Calculated properties

Compound  Symmetry  Functional  Predicted lowest Ce³⁺ 4f → 5d excitation energy [eV]
YAl3S6  P-31c  r2SCAN+U ΔSCF, scaled to measurement  2.93
Li6Ca3MgP2N8  P1  r2SCAN+U ΔSCF, scaled to measurement  1.73
La3Sc2Al3O12  Ia-3d  r2SCAN+U ΔSCF, scaled to measurement  2.47
Y2Be2SiO7  P-421m  PBEsol ΔSCF, scaled to measurement  3.26
SrCaW2O8  C2/m  r2SCAN+U ΔSCF, scaled to measurement  3.58
CaAlBO4  Pnma  PBEsol ΔSCF, scaled to measurement  3.50
LiBaAl3N4  P-1  r2SCAN+U ΔSCF, scaled to measurement  2.33
Sr3Al2N4  Pnna  r2SCAN+U ΔSCF, scaled to measurement  2.27